DFT results

Bi3Ba2Au8P (space group Pm, No. 6); DFT-PBEsol; ΔH_f -0.26 eV per atom
WAg8 (space group I4/mmm); DFT-PBEsol; ΔH_f 0.31 eV per atom
ZrNaPO5 (space group C2/c, No. 15); MACE-MPA-0 (machine-learned potential); ΔH_f -2.85 eV per atom
La8RuRh3 (space group C222); DFT-r2SCAN; ΔH_f -0.51 eV per atom
ordered NiGe0.5Si0.5 (space group Pmn21, No. 31); DFT-r2SCAN; ΔH_f -0.36 eV per atom
Y4CGa2 (space group I4/mmm, No. 139); SevenNet-0 (machine-learned potential) (remark: doubtful: it relaxed to a cell whose proportions differ from the given one's by over 8%); ΔH_f -0.48 eV per atom
NaCuTe2Se4 (space group I-42m); r2SCAN+rVV10; ΔH_f -0.25 eV per atom
Co2Fe2SiGe (space group Pmn21, No. 31); DFT-HSE06; ΔH_f -0.17 eV per atom
Ge0.625Mg0.375Se (space group Pnma, No. 62), chemically disordered alloy; r2SCAN+rVV10 (remark: The semilocal gap was 0.12 eV narrower at other k-points than at the end members' valleys, so the gap is too wide by about that); ΔH_f -0.63 eV per atom
CuRhTi (space group Pnma, No. 62); DFT-r2SCAN; ΔH_f -0.51 eV per atom
ZrCs2As2 (space group Ibam, No. 72); r2SCAN+rVV10; ΔH_f -0.89 eV per atom
Ti2W2B4C3 (space group R-3m); DFT-r2SCAN; ΔH_f -0.53 eV per atom
CuK3S2 (space group I41/amd, No. 141); DFT (LDA) (remark: doubtful: it includes the strain energy of another functional's geometry); ΔH_f -1.05 eV per atom
AlRe2V3 (space group P4/mmm, No. 123); PET-OMat-S (machine-learned potential); ΔH_f -0.28 eV per atom
double perovskite Ba2ScTaO6 (space group Fm-3m); DFT-r2SCAN; ΔH_f -3.50 eV per atom
double perovskite LuBa2SbO6; DFT-r2SCAN; ΔH_f -2.95 eV per atom
Mg2Cd3HgSe6 (space group P3m1); AM05; ΔH_f -0.72 eV per atom
NaCl-type holmium monotelluride; r2SCAN+rVV10; ΔH_f -1.50 eV per atom
Nb2Mg4O9 (space group P-3c1, No. 165); DFT-r2SCAN; ΔH_f -3.00 eV per atom; vs observed: formation enthalpy -4424 kJ/mol (powder, DSC heat of reaction of MgO with Nb2O5)
Np4PaS10 (space group I4/m, No. 87); DFT-r2SCAN; ΔH_f -1.91 eV per atom
Y6CTe3Se2 (space group C2/m); r2SCAN+rVV10; ΔH_f -1.62 eV per atom
MgCaSe2 (space group P4/mmm, No. 123); MACE-MPA-0 (machine-learned potential); ΔH_f -1.59 eV per atom
ZnLiCa2Ba2 (space group Amm2, No. 38); DFT-PBEsol; ΔH_f -0.05 eV per atom
InAg2 (space group Pmmn, No. 59); DFT-PBEsol; ΔH_f -0.04 eV per atom